{"formula": "amorphous 69.7SiO2–12.4Al2O3–18CaO (mol%)", "xc": "r2SCAN+rVV10", "remark": "a learned potential made the glass", "minimum thermal conductivity κ_min at 300 K from the Cahill model [W/m-K]": 1.1, "Cahill-Pohl minimum thermal conductivity at high temperature [W/m-K]": 1.3, "longitudinal sound velocity v_l [km/s]": 6.06, "shear wave velocity [km/s]": 3.53}
{"formula": "cubic Co3 Ga1", "sg": "Pm-3m", "case": "under biaxial strain of -1% in the (001) plane", "xc": "GGA-PBEsol", "magnetic moment per atom [μB/atom]": 0.98}
{"formula": "tetragonal B2 C1 Ce1 Rh2(110) slab", "sg": "I4/mmm", "xc": "r²SCAN", "workfunction [eV]": 3.43}
{"formula": "orthorhombic Co3 In1 Mg2", "sg": "Cmmm", "xc": "GGA-PBEsol", "lowest ω_opt(Γ) (< 0 if imaginary) [1/cm]": 49.21}
{"formula": "monoclinic K1 P3 Si2", "sg": "C2/c", "xc": "r2SCAN+rVV10", "volume [Å^3/atom]": 22.3, "experiment": "volume = 22.44 Å³/atom (296 K, diffraction)"}
{"formula": "trigonal ordered Hf0.5Ti0.5As0.5P0.5", "sg": "P-3m1", "xc": "PET-MAD-S 1.6 (machine-learned potential)", "C44 [GPa]": 122.0, "ν_VRH": 0.237, "polycrystalline longitudinal sound velocity [km/s]": 5.504, "aggregate shear-wave velocity V_S [km/s]": 3.232, "Θ_D (elastic) [K]": 411.0}
{"formula": "tetragonal Cu2 Gd1 Lu1 O2 Te2", "sg": "P4mm", "xc": "r²SCAN", "volume [Å^3/atom]": 18.5}
{"formula": "Cs2TeAt6", "sg": "I4/mmm", "xc": "r²SCAN", "remark": "doubtful", "direction-averaged hole mass m_h (harmonic mean) [m_0]": 0.724}
{"formula": "rhombohedral Al3 Cs2 F12 Tl1", "sg": "R-3m", "xc": "r²SCAN", "hull distance [meV atom⁻¹]": 0.0, "atomization energy per atom [eV per atom]": 4.90, "density [g/cc]": 4.68, "formation energy E_f calculated with spin–orbit coupling (SOC) [eV per atom]": -3.514}
{"formula": "tetragonal Al1 Cu3 La2 Sn4", "sg": "P-4m2", "xc": "PET-OMAD-S (machine-learned potential)", "volume [Å^3/atom]": 21.4}
{"formula": "LaCuBi2", "sg": "P4/nmm", "xc": "PET-OMat-S (machine-learned potential)", "C11 [GPa]": 94.23, "C12 [GPa]": 41.48, "C13 [GPa]": 40.04, "C33 [GPa]": 62.21, "C44 [GPa]": -12.17}
{"formula": "orthorhombic Rb3 S2 Ta1 Te2", "sg": "Fmm2", "xc": "r2SCAN+rVV10 shifted to the HSE06 gap", "n_a(589 nm)": 2.19, "refractive index at 589 nm for light polarized along b": 2.47, "RI at 589 nm (along c)": 2.27}